First-principles data

- CdI2-type HfS$_2$: HSE06 theoretical least direct gap 2.82 eV, theoretical band gap with spin-orbit coupling 1.84 eV [lab value: band gap = 1.96 eV (1T octahedral layered)]
- CuTaO$_3$ [R-3c]: HSE06 theoretical least direct gap 2.25 eV, theoretical band gap with spin-orbit coupling 2.16 eV, density 8.79 g/cm³, energy above competing phases 73 meV/atom [lab value: band gap = 2.23 eV (powder, diffuse reflectance)]